First-principles data

orthorhombic Gd1 Pt1 (space group Pnma, #62) by r2SCAN+rVV10, corrected for spin-orbit coupling => formation energy -1.23 eV per atom; vs lab value: formation enthalpy = -218.6 kJ/mol, or -1.133 eV/atom (powder, direct synthesis calorimetry)
trigonal La1 P2 Pt2 Sr1 (space group P-3m1, #164) by PBEsol+SOC (remark: doubtful: it includes the strain energy of another functional's geometry) => formation energy -1.25 eV per atom
monoclinic Cs1 Li1 Pb1 Se2 (space group C2/m, #12) by PET-OMAD-S+D3(BJ) (machine-learned potential) => formation energy -0.92 eV per atom
tetragonal Ga10 La2 Mn1 (space group I4/mmm, #139) by PBEsol => formation energy -0.41 eV per atom
monoclinic Co1 Te5 Y6 (space group C2/m, #12) by r2SCAN+rVV10 => formation energy -1.38 eV per atom
tetragonal Ca4 Pd3 Pt1 (space group P4/mmm, #123) by r2SCAN => formation energy -0.74 eV per atom
NaAg2PuBr6 (space group R-3) by r2SCAN+rVV10 => formation energy -1.28 eV per atom
B2 CoAl (space group Pm-3m) by r2SCAN+D4 => formation energy -0.56 eV per atom; vs lab value: formation enthalpy = -110 kJ/mol
rhombohedral F2 O2 Sr3 (space group R-3m, #166) by r2SCAN => formation energy -3.47 eV per atom
tetragonal distrontium rhodate (space group I41/acd, #142) by r2SCAN => formation energy -2.22 eV per atom
cubic Ag1 In1 Zr6 (space group Pm-3, #200) by LDA => formation energy -0.22 eV per atom
hexagonal C2 Hf3 Pb2 (space group P-6m2, #187) by r2SCAN => formation energy -0.74 eV per atom
triclinic MnCmGeO5 (space group P-1, #2) by r2SCAN+U => formation energy -2.55 eV per atom
NaZrON (space group Pmmn) by r2SCAN+rVV10 => formation energy -2.24 eV per atom
rhombohedral C3 Ta2 V2 (space group R3m, #160) by r2SCAN => formation energy -0.59 eV per atom
Tl2ScInO6 (space group R3) by r2SCAN => formation energy -1.78 eV per atom
monoclinic Fe2 Mn2 Ni3 Pt1 (space group C2/m, #12) by r2SCAN => formation energy -0.18 eV per atom
monoclinic Au1 F2 Na1 (space group P21/m, #11) by r2SCAN => formation energy -1.74 eV per atom
orthorhombic Be2 Se3 Zn1 (space group Fdd2, #43) by r2SCAN+rVV10 => formation energy -0.89 eV per atom
Ta3N4 (space group Amm2) by r2SCAN => formation energy -1.27 eV per atom
orthorhombic Co4 Fe3 Ni5 (space group Pmm2, #25) by TPSS (remark: doubtful: it includes the strain energy of another functional's geometry) => formation energy -0.05 eV per atom
orthorhombic Fe10 La1 Y1 (space group Pmmm, #47) by r2SCAN => formation energy 0.07 eV per atom
tetradymite-type Sb2SeTe2 (space group R-3m) by vdW-DF-cx => formation energy -0.21 eV per atom
monoclinic Bi1 Ir2 Mg8 (space group Cm, #8) by r2SCAN => formation energy -0.23 eV per atom